Compound	Space group	Case	measured	Method	Remark	Result
rhombohedral BiSbSe<sub>2</sub>Te	R3m	-	BiSbSe2Te (tetradymite solid solution, R-3m): band gap = 0.3 eV (77 K, scanning tunneling spectroscopy)	PBEsol+D3	-	calculated direct gap E<sub>g</sub>,dir 0.512 eV
Ag2HgSiS4	Pmn21	-3% biaxial strain in the (001) plane	-	GW (G0W0@PBEsol)	-	calculated direct gap E<sub>g</sub>,dir 1.329 eV; 50th-percentile optical transition energy 6.108 eV
AgBSe2	P-1	electrons	-	r2SCAN + spin-orbit coupling	-	S (600 K, doping 1e+18 cm⁻³) -517 uV/K; S (600 K, doping 1e+19 cm⁻³) -322 uV/K; S (600 K, doping 1e+20 cm⁻³) -152 uV/K; S (600 K, doping 1e+21 cm⁻³) -42 uV/K
orthorhombic Cu<sub>2</sub>NiAl	Pmmn	-	-	r2SCAN meta-GGA	-	hyperbolic window width 0.00 eV; interband ε<sub>2</sub> averaged over 800–2500 nm 21
NbWAl6	P4/mmm	-	-	r2SCAN meta-GGA	-	DOS at the Fermi level 0.38 per eV per atom
cubic CaCu<sub>3</sub>Rh<sub>4</sub>O<sub>12</sub>	Im-3	-	-	r2SCAN meta-GGA	-	interband ε<sub>2</sub> at 0.5 eV 26; interband ε<sub>2</sub> at 0.75 eV 9.5; interband ε<sub>2</sub> at 1 eV 5.8; interband ε<sub>2</sub> at 1.25 eV 5.3; interband ε<sub>2</sub> at 1.5 eV 7.8; interband ε<sub>2</sub> at 2 eV 8.8
trigonal LiAgUCl<sub>6</sub>	P-31c	-	-	HSE06 hybrid DFT	-	calculated E<sub>gap</sub> 3.1 eV
rhombohedral Sr<sub>3</sub>CaRhO<sub>6</sub>	R-3c	-	-	r2SCAN meta-GGA	-	electron density-of-states effective mass 5.1 mₑ; electron effective density of states (Nc) at 300 K 2.9e+20 cm^-3; separation between the lowest conduction band and the next one of the same spin 0.00 eV; energy of the opposite-spin conduction band minimum above the CBM 2.37 eV; effective mass of a hole (m*<sub>h</sub>) 3.1 mₑ; hole density-of-states effective mass 3.8 mₑ
demicheleite-(I) (BiSI)	-	-	a = 8.513, b = 4.176, c = 10.262 Å (powder X-ray diffraction, on the paper's own axes)	revPBE	it relaxed far from the starting structure	lattice parameter a 11.638 Å; lattice parameter b 4.324 Å; lattice constant c 12.546 Å
orthorhombic (O<sub>2</sub>)Bi<sub>2</sub>F<sub>6</sub>	Cmce	-	-	r2SCAN+rVV10	-	shear modulus G 18.4 GPa; elastic modulus 44.0 GPa; Poisson ratio (ν) 0.20; D<sub>calc</sub> 6.20 g/cm^3; hydrostatic bulk modulus 18.4 GPa; elastic anisotropy (universal index) 3.3
rhombohedral K<sub>2</sub>PbNp<sub>3</sub>S<sub>8</sub>	R3m	-	-	r2SCAN+rVV10	-	electron band mass 17.00 mₑ
Pt2Ag	I41/amd	-	-	EAM (force field)	-	average volume per atom 16 Å³/atom
tetragonal Ba<sub>4</sub>ZnGa	P4/mmm	-	-	r2SCAN+rVV10	-	calculated E<sub>gap</sub> 0.0 eV
orthorhombic PbSbO<sub>2</sub>Cl	Cmcm	mobile electrons	-	HSE06 + spin-orbit coupling	-	peak relaxation-time-normalized power factor at 300 K 2.5 ×10¹⁰ W/(m K² s); peak relaxation-time-normalized power factor at 600 K 6.8 ×10¹⁰ W/(m K² s); peak relaxation-time-normalized power factor at 900 K 13 ×10¹⁰ W/(m K² s)
monoclinic ZrTa<sub>5</sub>C<sub>5</sub>	C2/m	-	-	r2SCAN meta-GGA	-	ΔH<sub>f</sub> -0.7 eV atom⁻¹
monoclinic Ba<sub>2</sub>Cu<sub>2</sub>Zn<sub>3</sub>	C2/m	-	-	r2SCAN meta-GGA	-	optical dielectric constant (real part, 633 nm) -7.5; absorptive part ε<sub>2</sub> of the complex permittivity for 633 nm light 14
hexagonal Sr<sub>5</sub>V<sub>3</sub>O<sub>12</sub>Cl	P6<sub>3</sub>/m	-	-	r2SCAN meta-GGA	-	m<sub>n</sub>* parallel to the (001) plane 24 mₑ; electron effective mass along c 7.9 mₑ
triclinic InSe<sub>3</sub>	P1	P<sub>Se</sub>, Wyckoff site 1a, (x, y, z) = (0.98, 0.73, 0.35), atomic chemical potentials minimizing the defect formation energy	-	r2SCAN+rVV10 with HSE06 band edges	further charges may be stable	E<sub>f</sub>(q = +1, E<sub>F</sub> = E<sub>VBM</sub>) 0.51 eV; E<sub>f</sub>(q = -1, E<sub>F</sub> = E<sub>VBM</sub>) 1.32 eV
(0 1 0)-oriented β-Ni<sub>2</sub>P<sub>2</sub>O<sub>7</sub> surface	-	Ni-terminated, with 2 O beneath	-	r2SCAN+U	-	E<sub>SS</sub> − E<sub>V</sub> (filled surface states) 0.32 eV; surface LUMO depth below the bulk conduction band minimum 0.34 eV; average surface stress (f<sub>xx</sub> + f<sub>yy</sub>)/2 (positive in tension) 0.8 N/m
KVOF4	P21/c	-	-	r2SCAN meta-GGA	-	vibrational free energy F<sub>vib</sub> at T = 50 K 57 meV/atom; vibrational free energy F<sub>vib</sub> at T = 100 K 53 meV/atom; vibrational free energy F<sub>vib</sub> at T = 200 K 39 meV/atom; vibrational free energy F<sub>vib</sub> at T = 298 K 15 meV/atom; vibrational free energy F<sub>vib</sub> at T = 600 K -94 meV/atom; vibrational free energy F<sub>vib</sub> at T = 1000 K -295 meV/atom
Ga2AlAsP4	Amm2	-	-	HSE06 hybrid DFT	-	min. optical phonon freq. at Γ (imag. as negative) 62.78 1/cm
ZnSiSbP	I212121	-	-	MACE-MPA-0 (machine-learned potential)	-	average volume per atom 23 Å³/atom
monoclinic Rb<sub>2</sub>Pu<sub>2</sub>O<sub>7</sub>	P2<sub>1</sub>/c	-	-	r2SCAN+U	-	average partial charge on rubidium by Bader partitioning 0.89 e; average partial charge on plutonium by Bader partitioning 2.72 e; average partial charge on oxygen by Bader partitioning -1.03 e
rhombohedral Co<sub>4</sub>Sn<sub>6</sub>Te<sub>3</sub>S<sub>3</sub>	R-3	temperature: 300	-	r2SCAN meta-GGA	-	c-axis κ<sub>lat</sub> at 300 K from first-principles Boltzmann transport (r²SCAN) 1.31 W m-1 K-1
BaCdO2	Pnma	-	-	DFT (PBEsol)	without LO-TO splitting	maximum zone-center phonon frequency (no LO-TO splitting) 473 1/cm
SnC9Si2	P-4m2	-	-	PET-MAD-S 1.6 (machine-learned potential)	-	average volume per atom 9 Å³/atom
amorphous Si<sub>0.76</sub>Zr<sub>0.24</sub>O<sub>2</sub>	-	-	-	r2SCAN+rVV10	a learned potential made the glass; the cells have voids	minimum thermal conductivity at 300 K (Cahill-Pohl model) 0.94 W m-1 K-1; high-temperature minimum thermal conductivity (Cahill model) 1.0 W m-1 K-1; P-wave velocity V<sub>P</sub> 5.22 km/s; shear sound velocity 3.03 km/s
rhombohedral Ca<sub>8</sub>LaPd<sub>6</sub>	R-3	-	-	r2SCAN meta-GGA	-	unscreened Drude plasma energy 2.50 eV; lowest volume plasmon energy E<sub>p</sub> 9.46 eV; LSPR quality factor −ε′/ε″ (λ = 633 nm) 0.58; solar absorptance α<sub>s</sub> (opaque) 41 %; daylight transmittance of a 10 nm film 46 %; hyperbolic window width 0.00 eV
La<sub>2</sub>Hf<sub>2</sub>O<sub>7</sub>(110)/AlP(110) heterojunction	-	-	-	r2SCAN+rVV10 with HSE06 band edges	-	valence band discontinuity ΔE<sub>v</sub> (positive if higher in La<sub>2</sub>Hf<sub>2</sub>O<sub>7</sub>) -2.21 eV; conduction band discontinuity ΔE<sub>c</sub> (positive if higher in La<sub>2</sub>Hf<sub>2</sub>O<sub>7</sub>) 1.43 eV
Na4Bi2O5	P-1	-	-	r2SCAN meta-GGA	-	closest Bi–O contact distance 2.03 Å; closest Na–O contact distance 2.25 Å
PtP2	Pnnm	-	PtP2 (Pa-3): volume = 15.40 Å³/atom (diffraction)	r2SCAN meta-GGA	-	average volume per atom 16 Å³/atom
YZrZn2	Fm-3m	(110) surface, 7.2 Å film	-	HSE06 hybrid DFT	-	calculated E<sub>gap</sub> 0.0 eV